Compound & Space group & System & Functional & Remark & Result & experiment \\
\hline
orthorhombic-I zirconium dioxide & #61 & - & HSE & - & high-frequency dielectric constant 4.54; refraction index 2.13; birefringence magnitude 0.069; sub-bandgap reflectance 0.131; electronic polarisability 4.58 Å³ per formula unit & ZrO2 (baddeleyite, P21/c): size of the birefringence = 0.07 (single crystal, at 589 nm); ZrO2 (phase not stated): electronic permittivity = 4.8 (from refractive index squared), refractive index = 2.2 (at 633 nm) \\
F12 Sr1 V2 & #115 & p-type transport & r2SCAN + spin-orbit coupling & The holes are so heavy that they may hop rather than move in bands, which the calculation assumes & S at carrier concentration 1e+18 cm⁻³ and T = 600 K 891 μV/K; S at carrier concentration 1e+19 cm⁻³ and T = 600 K 693 μV/K; S at carrier concentration 1e+20 cm⁻³ and T = 600 K 495 μV/K; S at carrier concentration 1e+21 cm⁻³ and T = 600 K 302 μV/K & - \\
B1 Li3 O8 P2 & #2 & p-type transport & HSE06 + spin-orbit coupling & The holes are so heavy that they may hop rather than move in bands, which the calculation assumes & maximum PF/τ at 300 K 6.6 ×10¹⁰ W/(m K² s); maximum PF/τ at 600 K 7.5 ×10¹⁰ W/(m K² s); maximum PF/τ at 900 K 7.4 ×10¹⁰ W/(m K² s) & - \\
chalcopyrite AGSe & - & - & r²SCAN & - & B$_{0}$ 58 GPa & bulk modulus = 54.8 GPa (chalcopyrite) \\
ordered MgZr$_{0.5}$Ti$_{0.5}$ & #99 & - & GGA-PBEsol & - & ΔH$_{f}$ 0.0 eV/atom & - \\
ordered Ta$_{0.5}$Nb$_{0.5}$Au & #51 & - & r²SCAN & - & product of resistivity and electron mean free path along the least favourable axis 13.4 ×10⁻¹⁶ Ω m² & - \\
Ga2 O9 Y4 & #14 & V$_\text{Ga}$ defect, 4e site (0.09, 0.67, 0.39) & HSE & further charges may be stable & ε(1-/3-) − E$_{v}$ 2.48 eV; E$_{c}$ − ε(1-/3-) 2.85 eV & - \\
O5 Pr2 S2 Zr2 & #139 & -3% (001) biaxial strain & GGA-PBEsol & - & cell length a 3.844 Å; lattice parameter c 24.59 Å; theoretical density 5.562 g/cc; nearest-neighbor distance averaged over all atoms 2.251 Å; minimum first-shell distance around O 1.962 Å; longest O bond length in the first coordination shell 2.035 Å & - \\
rhombohedral LAO & #167 & - & rev-vdW-DF2 & - & volume per atom 11 Å^3/atom & volume = 10.85 Å³/atom (diffraction) \\
Ba3Si2As4 & C2/c & interstitial H, in the growth that favours it most & r2SCAN+rVV10 with HSE06 band edges & - & formation energy ΔE$_{f}$ with the Fermi level at the center of the bandgap 1.10 eV & - \\
thallium thiocyanate (TlSCN) & #57 & - & r²SCAN & - & ⟨V$_{Bader}$⟩(Tl) 29.7 Å³; ⟨V$_{Bader}$⟩(C) 11.1 Å³; ⟨V$_{Bader}$⟩(N) 19.2 Å³; ⟨V$_{Bader}$⟩(S) 26.9 Å³ & - \\
K5 O5 V1 & #15 & - & r²SCAN & - & maximum atom-resolved spin moment 0.000 μ_B & - \\
rhombohedral Sb$_{2}$Te$_{2}$Se(0001)/rhombohedral Bi$_{2}$Se$_{3}$(0001) heterojunction & - & - & r2SCAN+rVV10 with HSE06 band edges & - & valence band offset (Sb$_{2}$Te$_{2}$Se relative to Bi$_{2}$Se$_{3}$) 0.957 eV; conduction band offset (Sb$_{2}$Te$_{2}$Se relative to Bi$_{2}$Se$_{3}$) 0.942 eV & - \\
C1 Nb1 Ta1 & #12 & - & r²SCAN & - & colour parameter L* 76; CIE a* 1; b* coordinate in CIELAB colour space 2; C* (CIELAB color) 2 & - \\
Br6 Pb1 Tl1 V1 & #149 & - & r2SCAN+U+rVV10 & - & valence band effective density of states N$_{v}$ at 300 K 2.7e+20 per cm³; ΔE to next VB (same spin) 0.09 eV; energy separation between the spin-up and spin-down valence-band maxima 0.24 eV & - \\
Ag2 Br9 Cd1 Cs3 & #164 & - & r2SCAN+rVV10 & - & bare intraband plasma frequency ħω_p 1.67 eV; lowest of the three principal unscreened plasma energies 1.46 eV; lowest plasmon excitation energy 1.60 eV; optical transparency window width ΔE above the plasmon 0.06 eV; solar absorptivity of the opaque material 73 %; fraction of daylight transmitted by a 10-nm-thick film 95 % & - \\
Hf2 Ir1 Rh1 & #225 & keeping the Y$_{2}$IrRh lattice & r²SCAN & - & average DOS within approximately ±0.2 eV of the Fermi level 0.870 states/eV per atom; average Fermi velocity 4.525 10⁵ m/s; directionally averaged bare plasma frequency 5.289 eV; product of resistivity and electron mean free path, averaged over directions 9.173 10⁻¹⁶ Ω m² & - \\
C$_{12}$H$_{22}$Cl$_{2}$MgN$_{10}$O$_{6}$ & #2 & - & r2SCAN+rVV10 & - & ⟨V$_{Bader}$⟩(Mg) 4.7 Å³; ⟨V$_{Bader}$⟩(C) 9.5 Å³; ⟨V$_{Bader}$⟩(O) 19.1 Å³; ⟨V$_{Bader}$⟩(N) 13.1 Å³; ⟨V$_{Bader}$⟩(H) 3.5 Å³; ⟨V$_{Bader}$⟩(Cl) 37.4 Å³ & - \\
Pr$_{2}$(C$_{2}$O$_{4}$)$_{3}$·6H$_{2}$O & #2 & - & r2SCAN+rVV10 & - & ⟨V$_{Bader}$⟩(Pr) 16.2 Å³; ⟨V$_{Bader}$⟩(H) 1.8 Å³; ⟨V$_{Bader}$⟩(C) 5.1 Å³; ⟨V$_{Bader}$⟩(O) 16.5 Å³ & - \\
Hf2VPt & P4/mmm & - & r²SCAN & - & local magnetic moment on Hf -0.03 μ_B; local magnetic moment on V 1.82 μ_B & - \\
Hf1 Ni2 Sn2 Zr1 & #6 & - & r2SCAN shifted to the HSE06 gap & - & long-wavelength index of refraction 4.42; high-frequency dielectric constant 19.5; real part of the complex refractive index at 589 nm 4.26; long-wavelength birefringence 0.001; 589 nm birefringence 0.034; photon energy hν at the 1 per micron onset of direct absorption 1.23 eV & - \\
CsSn & P-43n & - & HSE & - & theoretical lowest direct bandgap 1.61 eV; theoretical band gap with SOC 1.59 eV; theoretical lowest direct energy gap with spin–orbit effects 1.59 eV & - \\
AgCNH$_{2}$S$_{2}$ & #122 & - & r²SCAN & without LO-TO splitting & top zone-centre optical mode 3448 cm^-1 & - \\
As1 B2 Nb4 Sn1 & #187 & Mo$_\text{Nb}$ defect (site 1 of 2), 1 out of 16 & r2SCAN+SOC & - & average DOS within approximately ±0.4 eV of the Fermi level 0.337 states/eV per atom & - \\